A randomly substituted solid solution of BeTe1−xSx (x = 0.031) (F-43m, cubic) was studied in DFT (r2SCAN), where its volume equals 22.3 Å³/atom. Au5Sn (R32) (-0.75% uniaxial strain along [0001]) was studied in DFT (r2SCAN), where its lattice constant a equals 5.145 Å, its lattice constant c equals 14.41 Å, its density equals 16.63 g/cm³, its mean distance to the nearest neighbour equals 2.928 Å, its shortest distance from Sn to its first shell of neighbours equals 2.960 Å and its longest distance from Sn to its first shell of neighbours equals 2.971 Å. As measured, unstrained Au5Sn (ζ', hcp, R32) has a density of 17.08 g/cm³. As measured, unstrained Au5Sn (R32) has a = 5.092, c = 14.333 Å (diffraction). Within DFT (r2SCAN), Sr2Au3InGe4 (P-4m2, tetragonal) is found to have an absorption of a small sphere in water (400 to 700 nm) of 17 μm²/μm³ and an absorption of a small sphere in water (700 to 1350 nm) of 7.3 μm²/μm³. Within DFT (r2SCAN), YAg2Sn2 (I4/mmm, tetragonal) (remark: metallic, and in good metals electrons carry most of the heat) is found to have a bulk over shear modulus of 3.14, a longitudinal sound speed of 3.74 km/s, a transverse sound speed of 1.77 km/s, a mean sound speed of 1.99 km/s, a Debye temperature of 207 K and a minimum lattice thermal conductivity of 0.50 W/(m K). The (001) surface of LiDyP4O12 (C2/c) (ending in O over 2 O, from the bulk band edges) was studied in hybrid DFT (HSE06) (remark: 4f levels left out), where its surface electron affinity equals 1.00 eV. Within r2SCAN+rVV10, PrTeCl (P4/nmm, tetragonal) (temp. 600 K) is found to have a frequency below which heat is carried (50%) of 67 cm-1 and a frequency below which heat is carried (90%) of 186 cm-1. Ba2AuGaN (P21/m, monoclinic) was studied in r2SCAN+rVV10, where its interband ε2 (0.5 eV) equals 40, its interband ε2 (0.75 eV) equals 21, its interband ε2 (1 eV) equals 14, its interband ε2 (1.25 eV) equals 9.9, its interband ε2 (1.5 eV) equals 6.5 and its interband ε2 (2 eV) equals 5.3. Within DFT (r2SCAN), BaPbCu2F8 (I422, tetragonal) is found to have a sizes of spin moments (with spin-orbit coupling, Cu) of 0.75 μB. Within DFT (r2SCAN), HfZrRh2 (Amm2) is found to have an interband ε2 (0.5 eV) of 72, an interband ε2 (0.75 eV) of 43, an interband ε2 (1 eV) of 26, an interband ε2 (1.25 eV) of 19, an interband ε2 (1.5 eV) of 20 and an interband ε2 (2 eV) of 23. Within MACE-MPA-0 (machine-learned potential), Ge4S2SeTe (Cm, monoclinic) (P = 1 GPa) is found to have a lowest optical phonon at the zone centre (negative if imaginary) of 59.81 cm⁻¹. MgAg6Ga2 (C2/m, monoclinic) was studied in DFT (r2SCAN), where its elastic constant (C11) equals 121 GPa, its elastic constant (C12) equals 86.6 GPa, its elastic constant (C13) equals 61.4 GPa, its elastic constant (C22) equals 107 GPa, its elastic constant (C23) equals 83.4 GPa and its elastic constant (C33) equals 122 GPa. Within r2SCAN+rVV10 with HSE06 band edges, a F dopant on an O site (FO) in C16H16O5S (P-1, triclinic) (on the 2i (0.1, 0.23, 0.45) site) (remark: further charges may be stable) is found to have a unpaired electrons (charge +1) of 0.00 and a unpaired electrons (charge 0) of 1. Al6Ge5 (R-3c, rhombohedral) was studied in LMBJ, where its mean electron effective mass equals 0.23 m_e. Within r2SCAN with HSE06 band edges, a C interstitial defect (C_{i}) in HfO2 (Pca21, orthorhombic) is found to have an emission width at 300 K (hole capture at charge +1) of 0.86 eV. A N dopant on an O site (NO) in beta-Sr2SiO4 (4e site (0.29, 0.0, 0.57)) was studied in hybrid DFT (HSE06), where its zero phonon line (electron capture at charge 0) equals 3.37 eV, its relaxation energy (electron capture at charge 0) equals 1.39 eV, its mean phonon energy (electron capture at charge 0) equals 64 meV, its lower bound on the Huang Rhys factor (electron capture at charge 0) equals 21.9, its classical barrier to nonradiative capture (electron capture at charge 0) equals 0.70 eV and its emission peak if radiative (electron capture at charge 0) equals 1.97 eV. Within DFT (r2SCAN), Rh2ZnSn2 (P4/mbm, tetragonal) is found to have a permittivity at 633 nm (ε1) of -0.37 and a permittivity at 633 nm (ε2) of 18. Within DFT (r2SCAN), CuCoMn4S8 (F-43m, cubic) is found to have an electrons per atom (filled shells, S 3p) of 4.8 and a band centre from the Fermi level (filled shells, S 3p) of -3.88 eV. Hole carriers in chalcopyrite GaAlAs2 was studied in HSE06 + spin-orbit coupling, where its highest power factor over relaxation time (with a coefficient of at least 100 microvolt per K, 300 K) equals 7.0 ×10¹⁰ W/(m K² s) and its highest power factor over relaxation time (with a coefficient of at least 100 microvolt per K, 600 K) equals 31 ×10¹⁰ W/(m K² s). Within DFT (r2SCAN), Sr2Pd4PtSn3 (P-4m2, tetragonal) is found to have a resistivity times mean free path along worst axis of 23.2 ×10⁻¹⁶ Ω m². Within DFT (r2SCAN), a (010) thin film of Ga3Al2NP4 (~8 Å thick, indexed on the ordered crystal's axes, outermost P replaced by Sb) is found to have an ionization energy of 5.04 eV. AgS2 (Cc, monoclinic) was studied in DFT (r2SCAN), where its elastic constant (C44) equals 10.1 GPa, its elastic constant (C55) equals 10.7 GPa, its elastic constant (C66) equals 14.4 GPa, its elastic constant (C15) equals 5.1 GPa, its elastic constant (C25) equals -5.2 GPa and its elastic constant (C35) equals -5.0 GPa. NiMnIn2O6 (P21/c) (at 300 K) was studied in r2SCAN+U, where its cubic forces at classical thermal displacements percent of harmonic equals 14, its four phonon percent of heat carrying phonons scattering equals 13 and its tunnelling percent of conductivity equals 16. Mn6Pd5Al7 (P-62m, hexagonal) was studied in DFT (r2SCAN) (remark: the magnetic order is undecided), where its net magnetic moment equals 1.31 μB/atom. Within DFT (r2SCAN), the (001) surface of HgWO4 (C2/c, monoclinic) (outermost layer a half-occupied layer of Hg, subsurface 2 O) is found to have a tensile surface stress averaged over directions of 0.3 N/m. Cs2Rb2RuO4 (C2/m, monoclinic) was studied in r2SCAN shifted to the HSE06 gap, where its refractive index at long wavelengths equals 1.95, its electronic permittivity equals 3.80, its refractive index at 589 nm equals 2.19, its birefringence at long wavelengths equals 0.238, its birefringence at 589 nm equals 0.438 and its onset of direct absorption at 1 per μm equals 2.09 eV. Within r2SCAN+rVV10, Ca6PtBi2 (P-62m, hexagonal) is found to have a field gradient Vzz (Bi) of -2.73 ×10²¹ V/m², a field gradient's asymmetry (Bi) of 0.00, a quadrupole coupling size (Bi) of 27.9 MHz and a highest NQR line (Bi) of 4.65 MHz. BaSrLaBiO6 (P222, orthorhombic) was studied in DFT (r2SCAN), where its mean Bader basin volume (Ba) equals 24.3 Å³, its mean Bader basin volume (Sr) equals 18.2 Å³, its mean Bader basin volume (La) equals 17.8 Å³, its mean Bader basin volume (Bi) equals 12.4 Å³ and its mean Bader basin volume (O) equals 15.6 Å³. Within r2SCAN+rVV10, Cs2EuBr2Cl2 (I4/mmm) is found to have a mean Bader basin volume (Cs) of 40.9 Å³, a mean Bader basin volume (Eu) of 19.5 Å³, a mean Bader basin volume (Br) of 48.0 Å³ and a mean Bader basin volume (Cl) of 33.5 Å³. Within DFT (r2SCAN), Fe5Co24 (I-43m, cubic) is found to have a bulk modulus of 210 GPa. CmHBr2 (P63/mmc, hexagonal) was studied in hybrid DFT (HSE06), where its theoretical least direct gap equals 4.45 eV and its theoretical band gap with spin-orbit coupling equals 4.08 eV. A Si dopant on a Sb site (SiSb) in ScGeSbO6 (P42nm, tetragonal) (at the allowed chemical potentials that minimize its formation energy) was studied in r2SCAN with HSE06 band edges (remark: further charges may be stable), where its formation energy with Fermi level in mid gap equals 2.28 eV. Within DFT (r2SCAN), AgAu2F8 (P21/c, monoclinic) is found to have a theoretical band gap of 0.64 eV.